KCo2S2 [I4/mmm] (double counting: fixed, kelvin: 600) was studied in PBEsol+DMFT at 600 K with a fixed double counting, where its magnetic ions' share of the states at the poorer edge of the gap by DMFT, taken as 0 if there is no gap or a wide band sets it equals 0.0 % and its electronic heat capacity coefficient by DMFT equals 74.5 mJ/(mol K²).
Li$_{5}$Ni$_{3}$O$_{8}$ [R$\bar{3}$m] (double counting: following, kelvin: 600) was studied in PBEsol+DMFT at 600 K, where its magnetic ions' share of the states at the poorer edge of the gap by DMFT, taken as 0 if there is no gap or a wide band sets it equals 0.0 % and its electronic heat capacity coefficient by DMFT equals 45 mJ/(mol K²).
Within PBEsol+DMFT at 600 K with a fixed double counting, BaV$_{3}$S$_{6}$ [P$\bar{3}$1m] (double counting: fixed, kelvin: 600) is found to have a magnetic ions' share of the states at the poorer edge of the gap by DMFT, taken as 0 if there is no gap or a wide band sets it of 0.0 % and an electronic heat capacity coefficient by DMFT of 44 mJ/(mol K²).
Within PBEsol+DMFT at 600 K with a fixed double counting, Ti$_{4}$CrSi$_{3}$ [I4/mcm] (double counting: fixed, kelvin: 600) is found to have a magnetic ions' share of the states at the poorer edge of the gap by DMFT, taken as 0 if there is no gap or a wide band sets it of 0.0 % and an electronic heat capacity coefficient by DMFT of 14.4 mJ/(mol K²).
Ni$_{6}$Ga$_{2}$C [Fm$\bar{3}$m] (double counting: fixed, kelvin: 600) was studied in PBEsol+DMFT at 600 K with a fixed double counting, where its magnetic ions' share of the states at the poorer edge of the gap by DMFT, taken as 0 if there is no gap or a wide band sets it equals 0.0 % and its electronic heat capacity coefficient by DMFT equals 19.8 mJ/(mol K²).
Within PBEsol+DMFT at 600 K, AcCoBr [P$\bar{3}$m1] (double counting: following, kelvin: 600) is found to have a magnetic ions' share of the states at the poorer edge of the gap by DMFT, taken as 0 if there is no gap or a wide band sets it of 0.0 % and an electronic heat capacity coefficient by DMFT of 13.5 mJ/(mol K²).
Within PBEsol+DMFT at 600 K, LiNi2O4 [Fd-3m] (double counting: following, kelvin: 600) is found to have a magnetic ions' share of the states at the poorer edge of the gap by DMFT, taken as 0 if there is no gap or a wide band sets it of 0.0 % and an electronic heat capacity coefficient by DMFT of 35.0 mJ/(mol K²).
KRu4O8 [I4/m] was studied in PBEsol+DMFT at 600 K, where its magnetic ions' share of the states at the poorer edge of the gap by DMFT, taken as 0 if there is no gap or a wide band sets it equals 0.0 % and its electronic heat capacity coefficient by DMFT equals 40 mJ/(mol K²).
LaPd$_{3}$O$_{4}$ [Pm$\bar{3}$n] (double counting: following, kelvin: 600) was studied in PBEsol+DMFT at 600 K, where its magnetic ions' share of the states at the poorer edge of the gap by DMFT, taken as 0 if there is no gap or a wide band sets it equals 0.0 % and its electronic heat capacity coefficient by DMFT equals 16.0 mJ/(mol K²).
BaCo$_{2}$S$_{2}$ [I4/mmm] (double counting: fixed, kelvin: 600) was studied in PBEsol+DMFT at 600 K with a fixed double counting, where its magnetic ions' share of the states at the poorer edge of the gap by DMFT, taken as 0 if there is no gap or a wide band sets it equals 0.0 % and its electronic heat capacity coefficient by DMFT equals 93.0 mJ/(mol K²).
As measured, LaNiO3 (R-3c) has a Sommerfeld coefficient of 11.7 mJ/(mol K²) (on a single crystal). Within PBEsol+DMFT at 600 K, LaNiO$_{3}$ [R$\bar{3}$c] is found to have a magnetic ions' share of the states at the poorer edge of the gap by DMFT, taken as 0 if there is no gap or a wide band sets it of 0.0 % and an electronic heat capacity coefficient by DMFT of 11.5 mJ/(mol K²).
Ti$_{3}$SbN [Pm$\bar{3}$m] (double counting: fixed, kelvin: 600) was studied in PBEsol+DMFT at 600 K with a fixed double counting, where its magnetic ions' share of the states at the poorer edge of the gap by DMFT, taken as 0 if there is no gap or a wide band sets it equals 0.0 % and its electronic heat capacity coefficient by DMFT equals 57.5 mJ/(mol K²).